Computed values

## monoclinic NiRh4Ir in C2/c
r2SCAN meta-GGA results
atomic volume: 13 Å^3/atom

## CuHgPdO4 in Imma
r2SCAN+U results
atomic volume: 12 Å^3/atom

## monoclinic Pu2TeF3 in C2/m
r2SCAN meta-GGA results
atomic volume: 19 Å^3/atom

## cubic HfCoPtZn in F-43m
r2SCAN meta-GGA results
atomic volume: 15 Å^3/atom

## GeSi4 in Imm2
CHGNet 0.3.0 (machine-learned potential) results
atomic volume: 21 Å^3/atom

## monoclinic Sc3Zn4Ga2 in C2/m
r2SCAN meta-GGA results
atomic volume: 17 Å^3/atom

## trigonal Li2Rh3As in P-3m1
r2SCAN meta-GGA results
atomic volume: 12 Å^3/atom

## trigonal Ba2NiSn6 in P-3m1
r2SCAN meta-GGA results
atomic volume: 29 Å^3/atom

## CaHf4Ir5 in P4/mmm
r2SCAN meta-GGA results
atomic volume: 18 Å^3/atom

## monoclinic NbNi2S3 in P2_1/m
r2SCAN+rVV10 results
atomic volume: 17 Å^3/atom

## rhombohedral C in R-3m, uniaxial strain ε = -0.5% along [0001]
DFT-LDA results
atomic volume: 9 Å^3/atom
observed: unstrained C (Fd-3m): volume = 5.67 Å³/atom (diffraction)

## Cs3U2NpSe6 in C2/m
r2SCAN+rVV10 results
atomic volume: 34 Å^3/atom

## rhombohedral HfSnPtSe6 in R3, +2.4% biaxial strain parallel to (0001)
PET-OMat-S+D3(BJ) (machine-learned potential) results
atomic volume: 24 Å^3/atom

## orthorhombic Mg8IrZn2 in Imm2
r2SCAN meta-GGA results
atomic volume: 19 Å^3/atom

## monoclinic Na3Sr2SbO6 in C2/m
r2SCAN meta-GGA results
atomic volume: 14 Å^3/atom

## Li8SnGeO8 in Amm2
rigid-ion Morse (force field) results
atomic volume: 10 Å^3/atom

## tetragonal ScZrAu6 in P4/mmm
DFT (PBEsol) results
atomic volume: 18 Å^3/atom

## hexagonal LaNiP in P6_3/mmc
r2SCAN meta-GGA results
atomic volume: 19 Å^3/atom

## K2IBr3 in C2/m
MACE-MPA-0 (machine-learned potential) results
atomic volume: 46 Å^3/atom

## tetragonal ordered Hg0.5Cd0.5Te in P-4m2
r2SCAN+rVV10 results
atomic volume: 35 Å^3/atom

## monoclinic K2YNpTe4 in P2/m
r2SCAN+rVV10 results
atomic volume: 36 Å^3/atom

## Ca3Zn2As4 in C2/m
PET-OMat-S (machine-learned potential) results
atomic volume: 23 Å^3/atom

## rhombohedral MnCr2GeTe6 in R3
r2SCAN+rVV10 results
atomic volume: 26 Å^3/atom

## UN in Fm-3m
BEEF-vdW results
atomic volume: 15 Å^3/atom
observed: volume = 14.56 Å³/atom (diffraction)

## cubic Sr12Au6Sn in Im-3
r2SCAN meta-GGA results
atomic volume: 36 Å^3/atom

## tetragonal Mg9PtAu8Sn9 in I-4m2
r2SCAN meta-GGA results
atomic volume: 22 Å^3/atom

## alpha-AgGaO2 in R-3m, uniaxial strain ε = -3% along [1-100]
r2SCAN meta-GGA results
atomic volume: 12 Å^3/atom
observed: unstrained AgGaO2 (Pna21): volume = 13.59 Å³/atom (293 K, diffraction)

## triclinic ordered Zn0.5Cd0.5SiP1.5As0.5 in P1
DFT (PBEsol) results
atomic volume: 20 Å^3/atom

## MgBeP2S6 in P-31c
HSE06+D3 results
atomic volume: 18 Å^3/atom

## trigonal MgZn5O6 in P-3m1, at 12 GPa
AM05+U results
atomic volume: 9 Å^3/atom

## orthorhombic YCu2Al2 in Fmmm
r2SCAN meta-GGA results
atomic volume: 17 Å^3/atom

## orthorhombic Ba2In2O5 in Ima2, -1% biaxial strain parallel to (001)
r2SCAN meta-GGA results
atomic volume: 17 Å^3/atom
observed: unstrained Ba2In2O5 (Ima2): volume = 16.97 Å³/atom (diffraction)